{"formula": "orthorhombic barium nickel arsenide (BaNiAs₂)", "sg": "Fmm2, orthorhombic", "xc": "r2SCAN meta-GGA", "calculated VBM–CBM gap [eV]": 0.0}
{"formula": "triclinic C₁₄H₁₀BrN₃O₃S", "sg": "P1̄, triclinic", "xc": "r2SCAN+rVV10", "calculated VBM–CBM gap [eV]": 1.8}
{"formula": "InAlN2", "sg": "R-3m", "case": "-0.8% biaxial strain in the (11-20) plane", "xc": "HSE06 hybrid DFT", "calculated VBM–CBM gap [eV]": 3.2, "measured": "Al0.5In0.5N (alloy, wurtzite, P63mc): optical gap 2.56 eV (film, sputtered on sapphire, degenerate n-type 10^20-10^21 cm-3, Burstein-Moss shifted)"}
{"formula": "monoclinic sodium indium zirconium sulfide (Na₂In₂ZrS₆)", "sg": "C2/m, monoclinic", "xc": "HSE06 hybrid DFT", "calculated VBM–CBM gap [eV]": 2.2}
{"formula": "monoclinic lithium thallium uranium sulfide (LiTl₂U₂S₆)", "sg": "C2/m, monoclinic", "xc": "HSE06 hybrid DFT", "calculated VBM–CBM gap [eV]": 0.7}
{"formula": "2H-SnS₂", "sg": "P3̄m1, trigonal", "xc": "HSE06 hybrid DFT", "calculated VBM–CBM gap [eV]": 2.3, "measured": "band gap 2.25 eV (2H polytype, hexagonal layered, single crystal, 300 K, FTIR optical absorption)"}
{"formula": "KNaCe2Se4", "sg": "P2/m", "xc": "HSE06 hybrid DFT", "calculated VBM–CBM gap [eV]": 3.0}
{"formula": "Ni3Ag6InSb", "sg": "Cm", "case": "+0.5% uniaxial strain along [010]", "xc": "HSE06 hybrid DFT", "calculated VBM–CBM gap [eV]": 0.0}
{"formula": "rhombohedral bismuth aluminum chromium oxide (Bi₂AlCrO₆)", "sg": "R3, rhombohedral", "xc": "HSE06 hybrid DFT", "calculated VBM–CBM gap [eV]": 3.7}
{"formula": "orthorhombic sodium calcium molybdenum fluoride (NaCa₂MoF₈)", "sg": "Cmmm, orthorhombic", "xc": "HSE06 hybrid DFT", "calculated VBM–CBM gap [eV]": 4.6}
{"formula": "tetragonal CaB₂C₂", "sg": "I4/mcm, tetragonal", "xc": "HSE06 hybrid DFT", "calculated VBM–CBM gap [eV]": 1.0}
{"formula": "monoclinic InSiGe₂C₃N", "sg": "Pm, monoclinic", "xc": "TASK", "calculated VBM–CBM gap [eV]": 2.7}
{"formula": "hexagonal Ag-Rh compound Ag₃Rh", "sg": "P6₃/mmc, hexagonal", "xc": "GGA-PBEsol", "calculated VBM–CBM gap [eV]": 0.0}
{"formula": "BaFeSeO6", "sg": "P312", "xc": "PBE0", "calculated VBM–CBM gap [eV]": 3.9}
{"formula": "rhombohedral iron copper antimonide (FeCuSb)", "sg": "R3m, rhombohedral", "xc": "r2SCAN meta-GGA", "calculated VBM–CBM gap [eV]": 0.0}
{"formula": "tetragonal Fr₂NbIBr₅", "sg": "I4mm, tetragonal", "xc": "HSE06 hybrid DFT", "calculated VBM–CBM gap [eV]": 1.2}